DFT results

| Crystal | Symmetry | Theory | Remark | B/G ratio | vl [km s⁻¹] | vt [km s⁻¹] | Mean sound velocity vm [km s⁻¹] | θ_Debye [K] | Minimum lattice thermal conductivity κ_min [W m⁻¹ K⁻¹] | experiment |
|---|---|---|---|---|---|---|---|---|---|---|
| PbTiO₃ | P2₁/m, no. 11 | r²SCAN+rVV10 | - | 2.02 | 3.73 | 2.04 | 2.27 | 282 | 0.75 | PbTiO3 (P4mm): Debye temperature = 337 K (polycrystal, calorimetric, specific heat) |
| TaNb2Mn3 | P4/mmm | r2SCAN | metallic, and in good metals electrons carry most of the heat | 2.11 | 6.13 | 3.31 | 3.69 | 454 | 1.2 | - |
| AgPtO2 | P2/m | r2SCAN | - | 3.85 | 4.31 | 1.89 | 2.14 | 267 | 0.79 | - |
| Y₄SnPTe₂ | P2/m, no. 10 | r²SCAN+rVV10 | metallic, and in good metals electrons carry most of the heat | 1.58 | 4.70 | 2.76 | 3.06 | 301 | 0.62 | - |
| Sr2SiO4 | Fddd | r2SCAN | - | 3.03 | 5.62 | 2.69 | 3.03 | 365 | 1.0 | - |
| Co3Ga2Al2 | R-3m | r2SCAN | metallic, and in good metals electrons carry most of the heat | 1.69 | 5.94 | 3.41 | 3.79 | 482 | 1.3 | - |
| YVGe | P4/nmm, no. 129 | r2SCAN | metallic, and in good metals electrons carry most of the heat | 1.67 | 5.49 | 3.17 | 3.52 | 390 | 0.91 | - |
| Ti₂VSe₄ | C2/m, no. 12 | r2SCAN | - | 1.41 | 4.88 | 2.95 | 3.26 | 357 | 0.81 | - |